Computed values

| Compound | Symmetry | Case | Theory | Remark | Calculated band gap Eg [eV] | experiment |
|---|---|---|---|---|---|---|
| LaLuO3 | P3m1 | - | r2SCAN | - | 4.55 | LaLuO3 (perovskite, Pnma): optical gap 5.6 eV |
| Mg2NbN3 | Cm | - | r2SCAN | - | 1.76 | - |
| Sr2LuSbO6 | Fm-3m | - | r2SCANh | - | 5.45 | - |
| rock salt NaBr | Fm-3m | 0.5 GPa | PBEsol+D3(BJ) | - | 4.30 | NaBr (NaCl structure, Fm-3m) at ambient pressure: band gap 7.5 eV (approximate value) |
| K2BaOTe | Cmcm | - | r2SCAN | - | 3.05 | - |
| Sr2La2Sb3 | I213 | - | r2SCAN | - | 0.00 | - |
| Li2Sn | P63/mmc | using the Ti2Sn cell parameters | PBEsol | - | 0.00 | - |
| BaTeF8 | I-4 | - | G0W0 with spin-orbit coupling | - | 7.66 | - |
| AlInGaP2As | Pmm2 | 1 + 1 superlattice | GW (G₀W₀@PBEsol) | - | 1.68 | - |
| RuPt | R-3m | (0001) biaxial strain, ε = +0.5% | TPSS | - | 0.00 | - |
| delafossite AgInO2 | R-3m | at 16 GPa | HSE06@PBE | - | 1.75 | AgInO2 (α, delafossite, R-3m) at ambient pressure: band gap 1.92 eV |
| ordered Ge0.25Si0.75C | P3m1 | - | PBE | - | 1.98 | - |
| LiZnN | F-43m | - | GW (G₀W₀@PBE) | - | 1.29 | band gap 1.91 eV (at an unstated temperature) |
| SbCOI3 | P4mm | - | HSE06 | - | 0.45 | - |
| Na2HOI | Pnma | - | PBE+D3(BJ) | - | 3.42 | - |
| (NO2)H2F2(HF2) | C2/m | - | rev-vdW-DF2 | - | 3.12 | - |
| Ba2SbI | R-3m | - | PBE | - | 1.11 | - |
| KDyPt4 | F-43m | - | PBE | 4f levels left out | 0.00 | - |
| Hf2Ni2Sn | P3m1 | - | r2SCAN | - | 0.00 | - |
| ordered In0.5Al0.5S0.75Se0.25 | Pm | - | GW (G₀W₀@PBE) | - | 2.06 | - |
| double perovskite Ca2MgWO6 | - | - | DD-r2SCANH with spin-orbit coupling | - | 5.79 | - |
| In3Al2GaP3As3 | Cm | -2% strain applied along the [001] axis | PBEsol | - | 0.97 | - |
| Po2O3(SO4) | Pmn21 | - | r2SCAN | - | 3.74 | - |
| HgZnAsO4 | P-1 | - | HSE06 | - | 3.33 | - |
| TaBO4 | I41/amd | - | DD-r2SCANH with spin-orbit coupling | - | 5.98 | - |
| KTiO2 | R-3m | - | r2SCAN+U | - | 1.53 | - |
| Cd2P3I | C2/c | - | HSE06 | - | 1.81 | band gap 1.74 eV (powder) |
| zinc blende BP | - | - | PBE0 | - | 2.71 | band gap 2.1 eV |
| LaMg | Pm-3m | on the lattice of LaZn | PBEsol | - | 0.00 | - |
| β-GaS | P63/mmc | - | HSE06 | - | 2.33 | band gap 2.5 eV |
| Ge2TeSe | R3m | - | r2SCAN+rVV10 | - | 0.59 | - |
| 3C-GaP | - | - | PBE | - | 1.56 | band gap 2.26 eV (cubic, 300 K) |